Calculated properties

| compound | symmetry | method | remark | result | experiment |
|---|---|---|---|---|---|
| AgAuF4 | C2/c, #15 | r2SCAN+rVV10 | - | volume 13.5 Å3/atom | AgAuF4 (I4/mcm): volume = 15.12 Å³/atom (diffraction) |
| BaSrAuGeSi2 | Fmmm, #69 | DFT-r2SCAN | - | resistivity × MFP, worst axis 193 ×10⁻¹⁶ Ω m² | - |
| Nd2ZrSe5 | Pnma, #62 | DFT-HSE06 | 4f levels left out | calculated Eg (direct) 1.40 eV | - |
| La8Co3Rh2 | C2/m, #12 | DFT-r2SCAN | - | heat of formation -0.21 eV/atom | - |